| Formula | Space group | System | Theory | Result | experiment |
|---|---|---|---|---|---|
| Ta<sub>4</sub>ZnC<sub>2</sub>As | P-6m2, #187 | - | r²SCAN | tantalum 5d occupation number per atom 4.0; occupied Ta 5d band center relative to the Fermi level -3.72 eV; zinc 3d occupation number per atom 9.9; occupied Zn 3d band center relative to the Fermi level -7.12 eV; carbon 2p occupation number per atom 3.3; occupied C 2p band center relative to the Fermi level -5.29 eV | - |
| RbInPaCl<sub>6</sub> | P-31c, #163 | - | r2SCAN+rVV10 | energy above hull (E<sub>hull</sub>) 41 meV atom⁻¹; cohesive energy 4.03 eV per atom; calculated density 3.48 g/cm3; E<sub>form</sub> (SOC) -2.001 eV per atom | - |
| LaPdSbO<sub>6</sub> | P312, #149 | at 600 K | r²SCAN | κ<sub>lat</sub> 4.4 W/m·K; lattice thermal conductivity κ<sub>pure</sub> of isotopically pure material 4.4 W/m·K; polycrystalline lattice thermal conductivity (100 nm grain size) 3.5 W/m·K; phonon thermal diffusivity D<sub>ph</sub> 1.6 mm²/s; isochoric heat capacity per unit volume 2.77 MJ/(m³ K); anharmonic phonon line width in % of frequency (heat-capacity-weighted average) 1.9 | - |
| Ti2MnCu | Fm-3m | - | r²SCAN | L* value 76; a* (CIELAB colour) 4; CIE 1976 b* coordinate -2; chroma C* 4 | - |
| NaMg<sub>5</sub> | P6/mmm, #191 | - | r²SCAN | c<sub>33</sub> 73.13 GPa; c<sub>44</sub> 21.45 GPa; Poisson's ratio ν<sub>H</sub> in the Hill approximation 0.191; polycrystalline longitudinal sound velocity 6.113 km s⁻¹; polycrystalline transverse sound velocity 3.779 km s⁻¹; Debye temperature from elastic constants 414.1 K | - |
| LaZn<sub>2</sub> | P-62m, #189 | - | r²SCAN | ħω_p 2.90 eV; Fermi velocity v<sub>F</sub> (rms) 3.40 ×10⁵ m/s; ρ<sub>0λ</sub> product 21.2 ×10⁻¹⁶ Ω m²; smallest principal plasma frequency 2.48 eV; largest intraband plasma frequency 3.59 eV; ρλ along the most favorable axis 14.2 ×10⁻¹⁶ Ω m² | - |
| La<sub>2</sub>Sn<sub>2</sub>O<sub>7</sub> | P2<sub>1</sub>/c, #14 | - | r2SCAN+rVV10 | G 40 GPa; elastic modulus 94 GPa | - |
| V5Sb4 | I4/m | - | r2SCAN with spin–orbit coupling | magnetocrystalline anisotropy constant -0.36 MJ/m³; E<sub>MAE</sub> -0.084 meV per magnetic atom; net spin magnetization 0.36 T | - |
| Ho<sub>3</sub>P<sub>2</sub>Se | P-3m1, #164 | - | r²SCAN | G 63 GPa; elastic modulus 154 GPa | - |
| CaY<sub>2</sub>O<sub>4</sub> | Fd-3m, #227 | - | r2SCAN shifted to the HSE06 gap | refractive index n (λ → ∞) 1.83; high-frequency relative permittivity 3.34; 589 nm refractive index 1.85; reciprocal dispersive power 42; lowest photon energy with direct absorption coefficient α<sub>dir</sub> ≥ 1 μm⁻¹ 5.98 eV; theoretical absorption threshold measured from the band-gap energy 0.18 eV | - |
| fluorite-type LaH<sub>2</sub> | - | +3% biaxial strain in the (110) plane | PET-OMat-S (machine-learned potential) | average volume per atom 15.7 A^3/atom | unstrained LaH2 (Fm-3m): volume = 15.00 Å³/atom (diffraction) |
| MgIn4 | I4/m | - | r²SCAN | zz component of the Mg electric-field-gradient tensor in its principal axis system 0.12 ×10²¹ V/m²; electric field gradient asymmetry η at the magnesium nucleus 0.00; Mg NQCC (absolute value) 0.554 MHz; highest nuclear quadrupole resonance frequency of magnesium 0.166 MHz; zz component of the In electric-field-gradient tensor in its principal axis system 2.71 ×10²¹ V/m²; electric field gradient asymmetry η at the indium nucleus 0.23 | - |